Computed values

Crystal	Symmetry	System	Theory	Average volume per atom [Å3/atom]	measured
KPt2As2	I4/mmm, #139	spin polarisation off	r²SCAN	19.9	-
ThOs2Si2	I4/mmm	-	PBEsol	17.1	-
ordered W0.5Mo0.5O3	P21, #4	-	r2SCAN+rVV10	12.9	-
InSeCl	Pmmn	-	HSE06+D3	24.9	-
Ra2MnO4	Fmm2, #42	-	r2SCAN+rVV10	15.6	-
Sr2NbMoO6	P-1, #2	-	r²SCAN	13.0	-
HfV2N3	P-3m1, #164	-	PBEsol	9.4	-
CsAu4Sb2	Cmmm	-	r2SCAN+rVV10	26.8	-
KICl	I4/mmm, #139	-	r2SCAN+rVV10	36.0	-
KCaF3	Pm-3m	-	PBEsol	17.2	-
α-Sn	Fd-3m	+1% uniaxial strain along [111]	r²SCAN	35.6	unstrained Sn (Fd-3m): volume = 34.19 Å³/atom (diffraction)
black phosphorus (P)	Cmce, #64	-	PBE	21.3	volume = 19.03 Å³/atom (293 K, diffraction)